tetragonal ordered CsCaP₀.₅As₀.₅ in P4mm
functional: DFT (PBEsol)
remark: without LO-TO splitting
top optical phonon: 235 cm-1

CuSe6Cl2 in P-1
functional: r²SCAN+rVV10
distance to the next valence band of its spin: 0.00 eV

tetragonal Ba1 Fe1 Mn1 P2 in I4̄m2
functional: DFT (PBEsol)
density of states within about 0.4 eV of the Fermi level: 0.846 states/eV per atom
spin polarisation near the Fermi level: -35.09 %
shear modulus (Hill average): 47.06 GPa
Young's modulus (Hill average): 120.7 GPa
highest zone-centre vibration of the computed cell: 422.2 cm⁻¹
largest spin moment on one atom: 0.869 μB

rhombohedral S8 V1 Zr3 in R3̄m
functional: r²SCAN+rVV10
magnetisation: 0.044 T

orthorhombic Al in Cmcm
functional: HSE06 hybrid DFT
lowest optical phonon at the zone centre (negative if imaginary): 153.7 cm⁻¹

La2ScHfP4 in P2/m
functional: r2SCAN meta-GGA
permittivity at 633 nm (ε1): 11
permittivity at 633 nm (ε2): 9.1

monoclinic Ge1 Si5 Ta2 W1 in C2
functional: DFT (PBEsol)
bulk modulus: 202 GPa

triclinic C₂₀H₃₈N₂O₈ in P1̄
functional: r²SCAN+rVV10
electron mass (at 26° from the normal to the bc plane): 5.7 m_e
electron mass (at 11° from [011]): 10 m_e
electron mass (at 24° from [110]): 14 m_e

rhombohedral Cs2 F12 Fe3 Li1 in R3̄m
functional: r²SCAN+U shifted to the HSE06 gap
refractive index at long wavelengths: 1.53
electronic permittivity: 2.33
refractive index at 589 nm: 1.54
birefringence at long wavelengths: 0.059
birefringence at 589 nm: 0.066
Abbe number: 43

Ca2GeO4 in Pnma, at 300 K
functional: r2SCAN meta-GGA
median free path (heat carriers): 48 nm
median speed (heat carriers): 3.3 km/s
median lifetime (heat carriers): 12 ps

tetragonal Co1 Fe4 Ni5 in P4/m
functional: phonons alone in PBEsol, with the spins held in order, at 300 K
phonon-limited resistivity at 300 K: 2.21 μΩ cm
phonon-limited mean free path of electrons at 300 K: 67.1 nm

monoclinic P1 Ru1 S1 in P2₁/c
functional: r2SCAN meta-GGA
elastic constant (C44): 112 GPa
elastic constant (C55): 109 GPa
elastic constant (C66): 124 GPa
elastic constant (C15): 20.3 GPa
elastic constant (C25): -15.0 GPa
elastic constant (C35): -27.8 GPa

rhombohedral Au1 Br3 I4 Rb8 in R3̄m
functional: r²SCAN+rVV10
energy above hull: 20 meV/atom
cohesive energy: 2.91 eV/atom
density: 3.82 g/cm³
formation energy with spin-orbit coupling: -1.595 eV/atom

rhombohedral Bi2 Mn1 Te4 in R3̄m, 300 K
functional: r²SCAN+rVV10
lattice thermal conductivity (a): 1.8 W/(m K)
lattice thermal conductivity (b): 1.8 W/(m K)
lattice thermal conductivity (c): 0.66 W/(m K)

tetragonal Cr1 F7 Rb3 in P4/mbm
functional: r²SCAN+U
electrons per atom (filled shells, Rb 4p): 6.0
band centre from the valence band top (filled shells, Rb 4p): -7.88 eV
electrons per atom (filled shells, Cr 3d): 3.7
band centre from the valence band top (filled shells, Cr 3d): -3.42 eV
electrons per atom (filled shells, F 2p): 5.6
band centre from the valence band top (filled shells, F 2p): -2.71 eV

orthorhombic Ag1 Ga4 S7 in Pmn2₁
functional: r²SCAN+rVV10 shifted to the HSE06 gap
refractive index at long wavelengths: 4.12
electronic permittivity: 17.0
birefringence at long wavelengths: 3.603
birefringence at 589 nm: 1.524
onset of direct absorption at 1 per μm: 0.51 eV
calculated onset above band gap: 0.00 eV

triclinic C₁₃H₁₀Cl₂O₃S in P1̄
functional: r²SCAN+rVV10
electrons per atom (filled shells, S 3p): 1.4
band centre from the valence band top (filled shells, S 3p): -7.08 eV
electrons per atom (filled shells, Cl 3p): 5.1
band centre from the valence band top (filled shells, Cl 3p): -2.79 eV

Na2SrThBr8 in P2/m
functional: r²SCAN+rVV10 shifted to the HSE06 gap
refractive index at 589 nm (at 37° from a): 1.78
refractive index at 589 nm (along b): 1.81
refractive index at 589 nm (at 39° from c): 1.82

Ba4InP4 in P42/nmc, (001) surface, ending in In over 2 Ba
functional: r²SCAN+rVV10
work function: 3.32 eV

cubic Mg6 O8 Sn1 in Fm3̄m, substitutional Li impurity at the Mg site, defect formation energy minimized over growth conditions
functional: r²SCAN with HSE06 band edges
remark: further charges may be stable; The perfect crystal gains by a distortion that a defect or a carrier set off in another calculation, so it is probably unstable at 0 K, and these numbers are for the undistorted form
formation energy with Fermi level in mid gap: -0.03 eV

C7H16ClNO4 in P21
functional: r²SCAN+rVV10
bulk over shear modulus: 2.40
longitudinal sound speed: 4.52 km/s
transverse sound speed: 2.34 km/s
mean sound speed: 2.62 km/s
Debye temperature: 389 K
minimum lattice thermal conductivity: 1.3 W/(m K)

(010) orthorhombic O6 Ta2 Zn1 surface in Pbcn, terminated by 2 O over Ta, from the bulk band edges
functional: r2SCAN meta-GGA
surface electron affinity: 4.80 eV

CoNi7 in Fm-3m
functional: r2SCAN meta-GGA
site moments (Co): 1.96 μB

orthorhombic Ba2 Bi1 Mg1 Sb1 in Cmc2₁
functional: HSE06 + SOC
undoped Seebeck coefficient (a, 600 K): -254 μV/K
undoped Seebeck coefficient (a, 900 K): -218 μV/K
undoped Seebeck coefficient (b, 600 K): 324 μV/K
undoped Seebeck coefficient (b, 900 K): 262 μV/K
undoped Seebeck coefficient (c, 600 K): -178 μV/K
undoped Seebeck coefficient (c, 900 K): -122 μV/K

BiAlS3 in Ama2
functional: r²SCAN+rVV10
volume: 25.7 Å³/atom

rhombohedral F6 Ti1 Zn1 in R3̄, H in an interstitial position
functional: DD-RSH-CAM
transition level above valence band (+1/0): 7.75 eV
transition level above valence band (0/-1): 10.21 eV

orthorhombic Te3 Y4 Zn1 in Cmmm
functional: PBEsol + SOC
resistivity at 300 K (a): 35 μΩ cm
resistivity at 300 K (b): 44 μΩ cm
resistivity at 300 K (c): 56 μΩ cm

tetragonal Mg1 Sc1 Ti1 in P4/nmm
functional: r²SCAN+rVV10
energy of formation: 0.03 eV/atom

L12 CoPt₃
functional: HSE12s
net moment: 0.91 μB/atom
experiment: saturation moment per atom = 0.61 μB

orthorhombic C3 Si2 Zr1 in Imm2, -3.6% (100) biaxial strain
functional: DFT (PBEsol)
lowest optical phonon at the zone centre (negative if imaginary): 177.1 cm⁻¹

cubic Au1 Fe4 Ta1 in F4̄3m
functional: DFT (PBEsol)
lattice constant a: 6.696 Å
density: 13.30 g/cm³
mean distance to the nearest neighbour: 2.496 Å

C14H20CoN18S2 in P-1
functional: r²SCAN+rVV10
bulk modulus: 14 GPa